Calculated properties

1. Ca5Ag2Sn4 (Pbam): r2SCAN meta-GGA V/N 27 Å3/atom
2. CuMg2GaS4 (Pmn21, #31): HSE06 hybrid DFT V/N 21 Å3/atom
3. Ba2CaSr3F6 (C2/m, #12): PET-MAD-S 1.6 (machine-learned potential) V/N 26 Å3/atom
4. Cs2CuAsCl6 (Fm-3m, #225): GAM V/N 28 Å3/atom
5. Nb3GeO6 (P6322, #182), biaxial ε_∥ = -0.8%, (0001) plane: SevenNet-l3i5 (machine-learned potential) V/N 14 Å3/atom
6. cesium silver bismuth chloride double perovskite (Fm-3m, #225): revPBE V/N 35 Å3/atom; vs measured: volume 31.43 Å³/atom (293 K, diffraction)
7. CFN (Imm2, #44): DFT-LDA V/N 14 Å3/atom
8. cubic perovskite strontium metasilicate: r2SCAN meta-GGA V/N 10 Å3/atom; vs measured: SrSiO3 (C2/c): volume 14.87 Å³/atom (293 K, diffraction)